[DFT-r2SCAN] Nb4NiGa (space group P4/mcc): 11 component of the elastic stiffness tensor in Voigt notation = 303 GPa, 12 component of the elastic stiffness tensor in Voigt notation = 129 GPa, 13 component of the elastic stiffness tensor in Voigt notation = 121 GPa, 33 component of the elastic stiffness tensor in Voigt notation = 328 GPa, 44 component of the elastic stiffness tensor in Voigt notation = 115 GPa, 66 component of the elastic stiffness tensor in Voigt notation = 109 GPa
[OFR2] RhSn2 (space group Fm-3m), Bi_Sn defect, site fraction 1/16 (remark: doubtful: it includes the strain energy of another functional's geometry): substitution energy = 0.47 eV
[r2SCAN+U] Ba2Ti6O13 (space group C2/m): maximum phonon frequency = 875 1/cm, highest LO phonon frequency at Γ = 875 1/cm, average phonon frequency = 353 1/cm, Debye characteristic temperature from the first moment of the phonon spectrum = 677 K, largest gap in the phonon spectrum = 0 1/cm, phonon zero-point energy EZP = 65.6 meV per atom
[r2SCAN+rVV10] Hf3NbSe8 (space group R-3m): Hf 5d electron count per atom (filled states) = 2.7, Nb 4d electron count per atom (filled states) = 3.9, Se 4p electron count per atom (filled states) = 4.4, Se 4p-band center vs. EF (occupied states) = -3.19 eV
[r2SCAN+rVV10 shifted to the HSE06 gap] K3Mg2USe6 (space group C2/m): long-wavelength limit of the optical refractive index n∞ = 2.32, high-frequency dielectric constant ε∞ = 5.39, n(589 nm) = 2.55, optical anisotropy Δn in the long-wavelength limit = 0.141, birefringence Δn at 589 nm = 0.245, photon energy at which the direct absorption coefficient reaches 1 μm⁻¹ = 2.49 eV
[DFT-r2SCAN] Pd5Cu2Zn2 (space group Cm): volume = 13.9 Å³/atom
[r2SCAN with HSE06 band edges] BaCu4S3 (space group Cmcm), Co on Cu's site, site 8f at 0 0.5 0.13, in the growth that favours it most (remark: The perfect crystal gains by a distortion that a defect or a carrier set off in another calculation, so it is probably unstable at 0 K, and these numbers are for the undistorted form): energy of defect formation with the Fermi level at the gap centre = 0.63 eV
[r2SCAN+rVV10 with HSE06 band edges] P-3m1 Mg3Sb2(0001)/Fd-3m Si(111) heterojunction: valence band offset of Mg3Sb2 with respect to Si = 0.47 eV
[phonons alone in r2SCAN, at 300 K] Sc2TcNi (space group Fm-3m), spin-orbit: if heavy: phonon-limited electrical resistivity at 300 K (r2SCAN, including any spin-orbit correction) = 8.38 μΩ·cm, r2SCAN electron mean free path at 300 K, including any spin-orbit correction = 11.7 nm
[r2SCAN+U] CaFeO(AsO4) (space group P212121): Pugh's ductility index (B/G) = 1.66, vl = 5.86 km/s, transverse wave speed cT = 3.38 km/s, vm = 3.75 km/s, Debye temperature = 481 K, minimum lattice thermal conductivity κ_min = 1.3 W/(m K)
[DFT-r2SCAN] Pd4AuSe (space group C2/c): imaginary part of the interband dielectric function at 3 eV = 11, imaginary part of the interband dielectric function at 5 eV = 5.4
[DFT-r2SCAN] Pd5CuSb (space group P4/mmm): Sb 5p electron count per atom (filled states) = 3.1, Sb 5p-band center vs. EF (occupied states) = -4.24 eV
[DFT-HSE06] RuAsTe (space group P21/c), As vacancy: (0/+) thermodynamic transition level above the valence band edge = 0.21 eV, (0/+) thermodynamic transition level below the conduction band edge = 1.43 eV, (-/0) thermodynamic transition level above the valence band edge = 0.67 eV, (-/0) thermodynamic transition level below the conduction band edge = 0.97 eV
[DFT-r2SCAN] SrGe2O5 (space group Cmce) (remark: without LO-TO splitting): top zone-centre optical mode = 897 1/cm
[DFT-r2SCAN] (1 1 1) Mn4ZnGa3 surface (space group P4/mmm): surface energy γ = 1.44 J/m^2
[HSE06+D3] L12 LiAl3: isotropic shear modulus = 55.6 GPa, E_iso = 134 GPa, isotropic Poisson's ratio = 0.209, C11 = 167 GPa, C12 = 32.0 GPa, C13 = 32.0 GPa
[DFT-r2SCAN] La2Fe2Ge2N (space group C2/m): d(log moment)/d(log volume) = 0.84, bulk modulus under hydrostatic loading = 80.1 GPa
[DFT (LDA)] CsLiSe (space group P4/nmm): lowest zone-center optical phonon frequency (negative if imaginary) = 59.58 1/cm
[MACE-MPA-0 (machine-learned potential)] AsInO3 (space group Pna21): lowest zone-center optical phonon frequency (negative if imaginary) = 66.62 1/cm
[DFT-r2SCAN] Ba3AgIn3 (space group C2/m): ωp = 1.89 eV, √⟨v_F²⟩ = 2.25 ×10⁵ m/s, λ × ρ0 = 35.0 ×10⁻¹⁶ Ω m², smallest principal plasma frequency = 1.67 eV, ωp,max = 2.06 eV, product of resistivity and electron mean free path along the most favourable axis = 30.1 ×10⁻¹⁶ Ω m²
[r2SCAN+rVV10] Im-3m Nb(110) on P63mc Ru7B3(11-20): work of separation per unit area = 5.97 J/m^2, shortest interatomic distance across the interface = 2.41 angstrom, contact potential difference Φ(Nb) − Φ(Ru7B3) = -0.0938 eV
[DFT-r2SCAN] burpalite (Na2CaZrSi2O7F2): magnitude of CQ(Zr) = 18.9 MHz, position of the highest-frequency peak in the zirconium NQR spectrum = 5.10 MHz
[r2SCAN shifted to the HSE06 gap] Ba3Mo2O6N2 (space group R-3m): long-wavelength limit of the optical refractive index n∞ = 2.07, high-frequency dielectric constant ε∞ = 4.28, n(589 nm) = 2.12, optical anisotropy Δn in the long-wavelength limit = 0.235, birefringence Δn at 589 nm = 0.269, Abbe's number = 26
[r2SCAN, with independent particles] hexagonal Ta2N (space group P-31m): imaginary part of the film's refractive index at 365 nm = 2.69, Re(ñ) of the film at 365 nm = 3.00
[DFT-r2SCAN] Y3IrAl3Si2 (space group P-62m): Y 4d PDOS at EF (states/eV/Y atom) = 0.42, Ir 5d PDOS at EF (states/eV/Ir atom) = 0.21, Al 3p PDOS at EF (states/eV/Al atom) = 0.13, Si 3p PDOS at EF (states/eV/Si atom) = 0.076
[DFT-r2SCAN] (10-12) EuZnGe surface (space group P63/mmc), ZnGe termination above 2 Eu: outward relaxation of surface Zn atoms relative to the slab center = -0.18 angstrom, outward relaxation of surface Ge atoms relative to the slab center = -0.24 angstrom
[r2SCAN+rVV10] Cs2KAg3As2 (space group R-3m): hole eff. mass (ab plane) = 1.7 m0, hole effective mass along [001] = 1.1 m0
[DFT-r2SCAN] MgZn2Ga3 (space group Cmmm): Vzz(Mg) = -0.01 ×10²¹ V/m²
[DFT-r2SCAN] Hf3Ni4Si2 (space group P-62m): imaginary part of the interband dielectric function at 0.5 eV = 33, imaginary part of the interband dielectric function at 0.75 eV = 26, imaginary part of the interband dielectric function at 1 eV = 25, imaginary part of the interband dielectric function at 1.25 eV = 24, imaginary part of the interband dielectric function at 1.5 eV = 25, imaginary part of the interband dielectric function at 2 eV = 26
[PBE+D3] zircon-type LuPO4 (space group I41/amd): heat of formation = -3.04 eV per atom; vs expt.: formation enthalpy -1956 kJ/mol (powder, 298.15 K, oxide-melt solution calorimetry)
[DFT-r2SCAN] CaCO3 (space group P321): mean atoms-in-molecules (AIM) basin volume for Ca = 12.1 Å^3, mean atoms-in-molecules (AIM) basin volume for C = 3.3 Å^3, mean atoms-in-molecules (AIM) basin volume for O = 15.4 Å^3
[r2SCAN+rVV10] ZnTiSb2O6 (space group I-42d): D_calc = 4.99 g cm⁻³, ΔE vs. competing phases = 75 meV per atom, crystal binding energy relative to isolated atoms = 4.93 eV per atom